BiSc₂LiO₆ (R3) was studied in AM05 (remark: doubtful), where its hole effective mass (harmonic mean over directions) equals 2.021 m_0.
MgPO3 (R-3) was studied in GGA-PBEsol, where its hole effective mass (harmonic mean over directions) equals 2.539 m_0, its G_Hill equals 89.62 GPa, its Young's modulus E in the Hill approximation equals 231.8 GPa, its C11 equals 327.8 GPa and its C12 equals 150.1 GPa.
Within TASK, 2H-tungsten diselenide (+1.12% shear, axes [112̄0] and [11̄00]) is found to have a hole effective mass (harmonic mean over directions) of 0.784 m_0. Experiment gives WSe2 (2H (Bernal-stacked) bilayer, P63/mmc) a hole mass of 0.38 m_e (few layers, 2 layers, scanning SET compressibility).
Within r2SCAN+D3(BJ), ordered In₀.₂₅Al₀.₇₅S (P6₃mc) is found to have a hole effective mass (harmonic mean over directions) of 0.699 m_0.
ordered MgHf₀.₅Ti₀.₅N₂ (P1̄) (atomic ordering with P1̄ symmetry) was studied in r²SCAN (remark: doubtful: the cells may differ in a second way, such as a distortion that only some of them made, so their differences needn't come from the stated change), where its hole effective mass (harmonic mean over directions) equals 0.450 m_0 and its energy difference ΔE with respect to the P2/m ordered configuration equals -3.922 meV atom⁻¹.
HfTeHI (R3m) was studied in r2SCAN+D3(BJ), where its hole effective mass (harmonic mean over directions) equals 0.602 m_0.
CdBa₂O₃ (P3̄m1) was studied in LAK, where its hole effective mass (harmonic mean over directions) equals 1.050 m_0.
CO₂ (carbon dioxide) (C222₁) was studied in MS-PBEl (remark: doubtful), where its hole effective mass (harmonic mean over directions) equals 2.433 m_0.
Within r²SCAN, K₄Au₂PBi (Amm2) (-2% axial strain in the [100] direction) (remark: doubtful) is found to have a hole effective mass (harmonic mean over directions) of 1.273 m_0.
Within GGA-PBEsol, Pb4ZnSe4Te (Cm) (on the lattice of Pb4SnSe4Te) is found to have a hole effective mass (harmonic mean over directions) of 0.273 m_0.
Within r²SCAN, AlGaHgTe₂Se₂ (C2) is found to have a hole effective mass (harmonic mean over directions) of 0.310 m_0, a maximum zone-centre vibrational frequency of the computational cell of 341.2 cm^-1 and an alloy formation enthalpy from the I4̄ parent compounds HgGaAlTe₄ and HgGaAlSe₄ of 8.822 meV atom⁻¹.
Hf₃TeS₂H₃Br₃ (Cm) was studied in r2SCAN+D3(BJ), where its hole effective mass (harmonic mean over directions) equals 0.785 m_0, its maximum zone-centre vibrational frequency of the computational cell equals 1269 cm^-1 and its alloy formation enthalpy from the R3m parent compounds HfSHBr and HfTeHBr equals 2.442 meV atom⁻¹.
Within LDA, YLaCs₂O₄ (P2/m) is found to have a hole effective mass (harmonic mean over directions) of 1.062 m_0 and a median optical transition energy of 8.300 eV.
ZnPb₃S₄ (P4̄3m) was studied in r²SCAN, where its hole effective mass (harmonic mean over directions) equals 0.629 m_0 and its median optical transition energy equals 4.592 eV.
ordered In₀.₃₇₅Ga₀.₆₂₅Se₀.₅S₀.₅ (Pm) was studied in rVV10, where its hole effective mass (harmonic mean over directions) equals 0.164 m_0, its G_Hill equals 16.47 GPa, its Young's modulus E in the Hill approximation equals 41.81 GPa and its Voigt-Reuss-Hill Poisson ratio ν_VRH equals 0.269.
Within r²SCAN, La2SeSF2 (P4mm) (1 + 1 superlattice) is found to have a hole effective mass (harmonic mean over directions) of 0.665 m_0.
Within GGA-PBEsol, LaScO₃ (lanthanum scandate) (P2₁/m) (remark: doubtful) is found to have a hole effective mass (harmonic mean over directions) of 2.203 m_0.
Within GGA-PBEsol, ZnMg₅Se₃Te₃ (P3m1) (-1.5% (112̄0) biaxial strain) is found to have a hole effective mass (harmonic mean over directions) of 0.367 m_0, a strain-induced change in total energy of 2.483 meV atom⁻¹ and an average of the two in-plane principal stresses (tension taken as positive) of -0.878 GPa.
scheelite-type CaMoO4 (I41/a) was studied in GGA-PBEsol (remark: doubtful), where its hole effective mass (harmonic mean over directions) equals 2.107 m_0.
Within r2SCAN+D3(BJ), Bi4Se7S (Cm) (-2.4% uniaxial strain along [010]) is found to have a hole effective mass (harmonic mean over directions) of 0.262 m_0, a strain-induced change in total energy of 3.185 meV atom⁻¹ and a uniaxial normal stress (compression negative) of -1.531 GPa.
K2IBr3 (C2/m) was studied in HSE06 (remark: doubtful), where its hole effective mass (harmonic mean over directions) equals 2.498 m_0.
Within LDA, AgRbCl₂ (P4/nmm) is found to have a hole effective mass (harmonic mean over directions) of 1.437 m_0.
NbHfLaO₆ (P3̄1c) was studied in LDA, where its hole effective mass (harmonic mean over directions) equals 1.918 m_0.
ordered Cs₀.₅K₀.₅SbS₀.₅Se₁.₅ (P1) was studied in LDA (remark: doubtful), where its hole effective mass (harmonic mean over directions) equals 1.181 m_0.
TiMn₂ZnO₆ (R3) (+0.75% (0001) biaxial strain) was studied in GGA-PBEsol, where its hole effective mass (harmonic mean over directions) equals 1.302 m_0, its maximum spin magnetic moment on a single atom equals 3.788 Bohr magnetons, its strain-induced change in total energy equals 1.191 meV atom⁻¹ and its average of the two in-plane principal stresses (tension taken as positive) equals 2.542 GPa.
Within HSE06, a freestanding sheet of CrSeI (P2₁/m) (layer number N = 1) is found to have a hole effective mass (harmonic mean over directions) of 0.627 m_0 and a maximum spin magnetic moment on a single atom of 3.196 Bohr magnetons.
Within r²SCAN, Cu₂CdGeS₄ (copper cadmium germanium sulfide) (Aem2) (remark: doubtful) is found to have a hole effective mass (harmonic mean over directions) of 0.339 m_0.
Within TASK, As₂S₂O (C2) is found to have a hole effective mass (harmonic mean over directions) of 1.090 m_0.
TlAgS (P4/nmm) was studied in vdW-DF2, where its hole effective mass (harmonic mean over directions) equals 0.915 m_0, its G_Hill equals 3.89 GPa, its Young's modulus E in the Hill approximation equals 11.13 GPa, its C11 equals 44.06 GPa and its C12 equals 17.63 GPa.
ordered Ba₀.₂₅Sr₀.₅Ca₀.₂₅S (P2/m) was studied in r²SCAN, where its hole effective mass (harmonic mean over directions) equals 0.572 m_0.
Within LDA, ordered Ga₀.₂Al₀.₈As₀.₆Sb₀.₄ (R3m) is found to have a hole effective mass (harmonic mean over directions) of 0.172 m_0.
NbScS₄ (P2/c) was studied in r²SCAN, where its hole effective mass (harmonic mean over directions) equals 0.251 m_0.